According to r²SCAN, ScMn2Ga3 (P4/mmm) has an E_form of -0.3 eV atom⁻¹.
At the r²SCAN level, 3C-GaP (-1.5% biaxial strain in the (001) plane) shows an electron effective mass of 0.31 m0. Experiment gives GaP (F-43m) an electron mass of 0.25 m_e (n-type, cyclotron mass, B along [100], pulsed-field cyclotron resonance).
At the MACE-MPA-0 (machine-learned potential) level, WTaCuAl5 (P4/mmm, no. 123) shows a lowest Γ-point phonon frequency excluding acoustic modes (imaginary reported as negative) of 86.93 1/cm.
According to r²SCAN, Sr3In2As4 (Pnnm, no. 58) has an E_form of -1.1 eV atom⁻¹.
According to r²SCAN+rVV10, IrSbS (Pmn21) has a volume per atom of 19 Å3/atom. Experiment gives IrSbS (Pca21) a volume of 18.23 Å³/atom (diffraction).
At the GGA-PBEsol level, alpha-quartz SiO2 (P3121, no. 152) (+2.4% biaxial strain in the (0001) plane, other dimensions held) shows an average nearest-neighbor distance of 1.622 Å, a shortest center-to-vertex distance in the Si coordination polyhedron of 1.622 Å and a longest Si bond length in the first coordination shell of 1.624 Å.
According to r²SCAN, Ta2WOs3 (P63/mmc) has a density of 19.16 g/cm^3, an energy above the convex hull of competing phases of 158 meV atom⁻¹, a cohesive energy Ec of 8.15 eV atom⁻¹ and a DOS(EF) of 1.11 per eV per atom.
At the MACE-MPA-0 (machine-learned potential) level, LuAlO3 (R3m, no. 160) shows a lowest Γ-point phonon frequency excluding acoustic modes (imaginary reported as negative) of 166.3 1/cm.
At the r²SCAN level, Ni2P2O7 (C2/m) shows a volume per atom of 10 Å3/atom. As measured, Ni2P2O7 (P21/c) has a volume of 10.68 Å³/atom (diffraction).
At the r²SCAN+rVV10 level, K2PtF6 (P-3m1, no. 164) shows a density of 5.05 g/cm^3, an energy above the convex hull of competing phases of -79 meV atom⁻¹ and a cohesive energy Ec of 3.89 eV atom⁻¹.
At the r²SCAN level, RaSrHf2O6 (P4/mmm, no. 123) shows a density of 8.79 g/cm^3, an energy above the convex hull of competing phases of 21 meV atom⁻¹ and a cohesive energy Ec of 6.89 eV atom⁻¹.
According to HSE, K2PbF6 (P31c, no. 159) has a calculated Eg^dir of 5.58 eV and a calculated energy gap including spin-orbit interaction of 5.56 eV.
At the r²SCAN level, Ra2PbO4 (Pbam, no. 55) (remark: the crystal is unstable) shows a ΔE for O2 release of 2.21 eV per molecule.
According to r²SCAN+rVV10, Mg2AlC (P-3m1) has an E_form of -0.1 eV atom⁻¹.
According to r²SCAN, YPdZn2 (Cmcm, no. 63) has an E_form of -0.6 eV atom⁻¹.
According to r²SCAN, Nb3Si (Cmcm) has a volume per atom of 17 Å3/atom. In the lab, Nb3Si (Pm-3m) shows a volume of 18.79 Å³/atom (diffraction).
At the r²SCAN level, SrZn(SCN)4 (C2) shows an E_form of -0.2 eV atom⁻¹.
According to GGA-PBEsol, hexagonal WC (P-6m2) (at 2.5 GPa) has a ρ × λ parallel to the c axis of 27.63 10⁻¹⁶ Ω m².
At the GGA-PBEsol level, AgCuIn2 (Pmm2, no. 25) shows a density of states within about 0.2 eV of the Fermi energy of 0.297 states/eV per atom, a ⟨vF⟩ of 9.657 10⁵ m/s, an arithmetic mean of the Voigt and Reuss shear moduli of 15.44 GPa, an E_Hill of 43.42 GPa, an isotropically averaged Drude plasma energy of 7.248 eV and a direction-averaged resistivity scaling figure of merit (ρ0λ) of 10.91 10⁻¹⁶ Ω m².
At the PBEsol+DMFT at 600 K with a fixed double counting, paramagnetic level, Fe4BeP (I422, no. 97) (double counting: fixed, kelvin: 600) shows a DMFT bandgap Eg in the PM phase of 0.0 eV, a m*/m_band (DMFT) of 2.7, a linear specific-heat coefficient γ (DMFT, per f.u.) of 117.4 mJ/(mol K²), a largest screened local moment along one axis from paramagnetic DMFT of 1.2 μ_B and a largest single-axis instantaneous local moment from dynamical mean-field theory of 2.07 μ_B.
According to r²SCAN+rVV10, Cs8Co2Se6I3 (Cm, no. 8) has a calculated Eg^dir of 0.44 eV.
At the PET-OMat-S (machine-learned potential) level, Ga6N5P (P3m1, no. 156) shows a C44 of 73.76 GPa, a Poisson's ratio (Hill) of 0.248 and a Vickers hardness predicted by an empirical model of 12.37 GPa.
At the r²SCAN level, ilmenite-type NaNbO3 (R-3) shows a clamped-ion permittivity ε∞ computed with the r2SCAN functional of 3.69.
According to r²SCAN, a PaRh3Be(211) slab (Pm-3m, no. 221) (another cut) has a surface energy γ of 1.7 J m⁻².
At the r²SCAN+rVV10 level, KPdI3 (P2/m) shows a magnetic moment of 0.0 μB per atom.
At the r²SCAN level, Rb3TbCl6 (R3) shows an ε_inf of 2.34, a minimum optical phonon frequency at q = 0 of 44 1/cm, a highest phonon frequency at Γ with the non-analytical term correction of 267 1/cm and an average frequency of the IR-active modes of 79 1/cm.
According to r²SCAN, Ba4Ag3Ge20 (Pm-3n, no. 223) has a density of 6.00 g/cm^3, an energy above the convex hull of competing phases of -20 meV atom⁻¹, a cohesive energy Ec of 3.79 eV atom⁻¹ and a DOS(EF) of 0.31 per eV per atom.
At the r²SCAN+rVV10 level, WSBr4 (I4) shows a volume per atom of 30 Å3/atom. Measurements on WSBr4 (P21/c) find a volume of 29.21 Å³/atom (diffraction).
According to PET-OMat-S (machine-learned potential), substitutional aluminum on the manganese site in KMn2As2 (I4/mmm, no. 139) (1 in 10) has a substitution energy E_sub of 0.1 eV.
At the PBEsol with the coupling to phonons level, SrRhIr (Imma, no. 74) shows a Sommerfeld constant γ of 23.70 mJ/(mol K²).
According to r²SCAN, LuRu3C (Pm-3m, no. 221) has a volume per atom of 14 Å3/atom.
According to PBEsol+DMFT at 600 K with a fixed double counting, paramagnetic, ThMnNi4 (F-43m, no. 216) (double counting: fixed, kelvin: 600) has a DMFT bandgap Eg in the PM phase of 0.0 eV, a largest screened local moment along one axis from paramagnetic DMFT of 3.8 μ_B and a largest single-axis instantaneous local moment from dynamical mean-field theory of 3.88 μ_B.